BaF2(111) deposited on GeS(100) was studied in r2SCAN+rVV10 with HSE06 band edges, where its valence offset (film less substrate) equals -4.24 eV and its conduction offset (film less substrate) equals 2.90 eV.
Within r2SCAN+rVV10, Ni on the Al site (5-fold site) in intermetallic La2Ag2Al3 (C2/m) (site fraction 1/12) is found to have a substitution energy of 0.49 eV.
Fe3 Ni1 O24 P6 V2 (P1) was studied in r2SCAN+U, where its effective density of valence states at 300 K equals 7.3e+20 per cm³, its distance to the next valence band of its spin equals 0.12 eV and its distance to the valence top of the other spin equals 0.22 eV.
In on La's site in BaLa2In2O7 (P42/mnm) (in the growth that favours it most) was studied in r2SCAN with HSE06 band edges, where its formation energy with Fermi level at valence band top (charge 0) equals 0.93 eV, its formation energy with Fermi level at valence band top (charge -1) equals 4.74 eV and its formation energy with Fermi level at valence band top (charge -2) equals 7.49 eV.
amorphous zinc tin oxide (Zn0.55Sn0.45O1.45) was studied in r2SCAN+rVV10 (remark: a learned potential made the glass), where its density equals 6.230 g/cm³, its Young's modulus equals 110.391 GPa, its mean coordination of the cations equals 5.075, its mean bond length equals 2.041 Å and its formation energy equals -1.677 eV/atom.
Within MACE-MPA-0 (machine-learned potential), InGa3P2Sb2 (C2) is found to have a shear modulus (Hill average) of 30.26 GPa, a Young's modulus (Hill average) of 77.24 GPa, a Poisson's ratio (Hill average) of 0.276, a Vickers hardness (empirical estimate) of 4.569 GPa, a longitudinal speed of sound in a polycrystal of 4.427 km/s and a transverse speed of sound in a polycrystal of 2.461 km/s.
CH8BeF4LiNO (P21/c) was studied in r2SCAN+rVV10 (remark: without LO-TO splitting), where its highest zone-center phonon equals 3608 cm-1.
Within r2SCAN meta-GGA, hexagonal close-packed metallic lead is found to have an interband ε2 (0.5 eV) of 49, an interband ε2 (0.75 eV) of 29, an interband ε2 (1 eV) of 23, an interband ε2 (1.25 eV) of 20, an interband ε2 (1.5 eV) of 19 and an interband ε2 (2 eV) of 25.
Within HSE06 hybrid DFT, Li on Sr's site in SrGa2O4 (P21/c) (site 4e at 0.46 0.74 0.15) is found to have a transition level above valence band (0/-1) of 1.15 eV and a transition level below conduction band (0/-1) of 3.78 eV.
ordered GaP0.8Sb0.2 (R3m) (under 1.5 GPa) was studied in SG4 (remark: without LO-TO splitting), where its highest zone-center phonon equals 377 cm-1.
As3 Bi2 La6 Te1 (C2/m) was studied in r2SCAN+rVV10, where its band centre from the Fermi level (filled shells, Bi 6p) equals -1.89 eV, its electrons per atom (filled shells, As 4s) equals 1.5, its band centre from the Fermi level (filled shells, As 4s) equals -10.37 eV, its electrons per atom (filled shells, As 4p) equals 3.8, its band centre from the Fermi level (filled shells, As 4p) equals -2.44 eV and its electrons per atom (filled shells, Te 5s) equals 1.6.
Within r2SCAN meta-GGA, Au2BiAs (gold bismuth arsenide) (R-3m) is found to have a states at Fermi level with spin-orbit coupling of 0.39 per eV per atom.
Within HSE06 hybrid DFT, CaBi2IrO8 (Cmmm) is found to have a calculated band gap of 0.00 eV.
Sc2WC3 (scandium tungsten carbide) (Pbam) was studied in r2SCAN meta-GGA, where its unscreened plasma energy of free electrons equals 2.71 eV, its least unscreened plasma energy over polarisations equals 1.80 eV, its lowest plasmon equals 20.22 eV, its sunlight absorbed by an opaque piece equals 51 %, its daylight through a 10 nm film equals 36 % and its width of hyperbolic range equals 0.00 eV.
Within r2SCAN+rVV10, Zn2Sn2SbP3 (C2) (at 300 K) is found to have a median free path (heat carriers) of 230 nm, a median speed (heat carriers) of 2.4 km/s and a median lifetime (heat carriers) of 97 ps.
Within r2SCAN meta-GGA, the intermetallic Zr3Ru4In(0001) surface (R-3m) (In termination above Ru and, on the other side, Ru termination above Zr) is found to have a mean surface energy of 2.24 J/m² and a mean tensile surface stress averaged over directions of 2.5 N/m.
Within r2SCAN meta-GGA, Sc2TiGaN (scandium titanium gallium nitride) (P4/mmm) is found to have an elastic constant (C11) of 253 GPa, an elastic constant (C12) of 37.7 GPa, an elastic constant (C13) of 71.2 GPa, an elastic constant (C33) of 298 GPa, an elastic constant (C44) of 83.2 GPa and an elastic constant (C66) of 79.3 GPa.
SrIr2O6 (strontium iridium oxide) (P-31m) was studied in rev-vdW-DF2, where its density of states within about 0.4 eV of the Fermi level equals 0.705 states/eV per atom, its spin polarisation near the Fermi level equals 4.82 % and its largest spin moment on one atom equals 0.497 μB.
Within r2SCAN+rVV10, Co1 Cu1 Fe1 S4 Zn1 (P21) is found to have a magnetic moment of 0.00 μB/atom.
Na2ScNpTe4 (sodium scandium neptunium telluride) (P2/m) was studied in r2SCAN+rVV10, where its electron density of states mass equals 1.2 m_e, its effective density of conduction states at 300 K equals 3.3e+19 per cm³, its distance to the next conduction band of its spin equals 0.01 eV, its hole mass equals 1.2 m_e, its hole density of states mass equals 1.3 m_e and its effective density of valence states at 300 K equals 3.6e+19 per cm³.
Within DFT (PBEsol), As1 Cd1 Ge1 P1 (I212121) is found to have a lowest optical phonon at the zone centre (negative if imaginary) of 48.94 cm⁻¹.
Within r2SCAN meta-GGA, strontium pyrovanadate (Sr2V2O7) (C2/m) is found to have a static dielectric constant of 8.3.
bct triiron boride was studied in r2SCAN meta-GGA, where its states at the Fermi level equals 0.50 per eV per atom.
Within r2SCAN meta-GGA, Ba2 O5 Sb2 (P21/c) is found to have a lowest optical phonon at the zone centre (negative if imaginary) of 36.84 cm⁻¹.
Within r2SCAN shifted to the HSE06 gap, Pr(HCO2)3 (R3m) is found to have a refractive index at 589 nm (across c) of 1.72 and a refractive index at 589 nm (along c) of 1.70.
CaV5O7 (calcium vanadium oxide) (P21/c) was studied in r2SCAN+U, where its gap slope with pressure equals 6.3 meV/GPa, its calculated gap slope with log volume equals -1.12 eV, its calculated least direct gap slope with log volume equals 1.07 eV, its log moment slope with log volume equals 0.31 and its hydrostatic bulk modulus equals 178 GPa.
arsenic selenide (As2Se3) (C2/m) was studied in HSE06+D3(BJ), where its calculated smallest direct gap equals 1.036 eV. Experiment gives As2Se3 (phase not stated) a smallest direct gap of 2.0 eV (single crystal, 300 K, optical absorption).
Within r2SCAN+rVV10 with HSE06 band edges, a ZrNBr/MoO3 heterobilayer (remark: unreliable, as it has next to no gap) is found to have an electron barrier from the lower sheet into the upper of 1.94 eV.
Within r2SCAN+rVV10, C6H16Cu2F4N2O6P2 (P21/c) is found to have a volume of 9.1 Å³/atom. Experimentally, C6H16Cu2F4N2O6P2 (P21/c) has a volume of 9.35 Å³/atom (120 K, diffraction).
Within PBEsol+DMFT at 600 K with a fixed double counting, paramagnetic, LiNi2Pd9Te2 (P4/mmm) (double counting: fixed, bands: pbesol, kelvin: 600) is found to have a paramagnet's gap by DMFT of 0.0 eV, a paramagnet's largest lasting local moment along one axis by DMFT of 0.79 μB and a largest instantaneous local moment along one axis by DMFT of 1.06 μB.
Within r2SCAN+rVV10 shifted to the HSE06 gap, Pb2ScPaS6 (R3) is found to have a refractive index at 589 nm (across c) of 3.09 and a refractive index at 589 nm (along c) of 2.95.
Within r2SCAN with HSE06 band edges, Mg on Y's site in YBi(PO4)2 (I-4m2) (remark: further charges may be stable) is found to have an emission width at 300 K (electron capture at charge 0) of 0.75 eV.